Computed values

formula	space group	system	expt.	theory	remark	result
WB (tungsten monoboride)	No. 15	Pb_W center, 1 out of 14	-	r²SCAN	-	cell length a 3.215 Å; cell length b 8.575 Å; c-axis lattice parameter 3.091 Å; average distance from the dopant site to its 7 nearest neighbors 2.534 Å; volumetric strain based on volume per atom 3.001 %
HfV3C4	No. 221	-	-	PBEsol	-	ν (Hill average) 0.217; polycrystalline P-wave velocity 8.313 km/s; aggregate shear-wave velocity VS 4.997 km/s; elastic Debye temperature θD 772.7 K
RbScCr2O8	No. 164	-	-	r²SCAN	-	nearest-neighbour bond length d(Cr–O) 1.60 Å; nearest-neighbour bond length d(Sc–O) 2.08 Å; nearest-neighbour bond length d(Rb–O) 3.04 Å
Ta2Co3Ga	No. 194	-	-	r²SCAN	-	Ta-projected spin moment magnitude from a calculation with spin-orbit coupling 0.35 μ_B; Co-projected spin moment magnitude from a calculation with spin-orbit coupling 1.89 μ_B; net spin magnetic moment including spin–orbit interaction 6.35 μB per formula unit
NbMn4Mg	F-43m	-	-	rSCAN	-	magnetization M 2.12 μB/atom
C3H4N4	No. 14	-	volume = 9.98 Å³/atom (295 K, diffraction)	r2SCAN+rVV10	-	mean atomic volume 9.1 Å3/atom
Y3NiGa5	No. 189	-	-	r²SCAN	-	incompressibility 91 GPa
Na3Mn2SbO6	C2/m	at 600 K	-	r2SCAN+U	-	phonon frequency below which 50% of the heat is carried for a grain size of 100 nm 84 cm^-1; phonon frequency below which 90% of the heat is carried for a grain size of 100 nm 234 cm^-1
CsLiCu2Br4	I222	-	-	HSE06	-	mean atomic volume 34.1 Å3/atom
LaH2(110) on CaSc2O4(001)	-	-	-	r2SCAN+rVV10	this method failed a lab check: work of separation	work of separation (WoS) 0.99 J m⁻²
HfSe2 (hafnium diselenide)	No. 137	-	-	PBEsol+SOC	-	mean atomic volume 22.9 Å3/atom
Y5PdTe4	No. 87	-	-	r2SCAN+rVV10	-	nearest-neighbour bond length d(Y–Pd) 2.76 Å; nearest-neighbour bond length d(Y–Te) 3.08 Å
Y2Co2CAl2	C2/m	-	-	PET-OMat-S (machine-learned potential)	without LO-TO splitting	highest Γ-point phonon frequency 885 cm^-1
NbIr2Zn	No. 139	-	-	r²SCAN	-	mean atomic volume 14.8 Å3/atom
MoRhPdPt	No. 99	-	-	r²SCAN	-	Bader volume averaged over Mo sites 12.5 Å³; Bader volume averaged over Rh sites 15.0 Å³; Bader volume averaged over Pd sites 15.0 Å³; Bader volume averaged over Pt sites 16.8 Å³
Ag2CO3	P21/m	-	-	r2SCAN shifted to the HSE06 gap	-	index of refraction at 26° to the a-axis for a wavelength of 589 nm 1.96; refractive index along the b axis at 589 nm 2.11; refractive index at 30° from [001] at a wavelength of 589 nm 2.15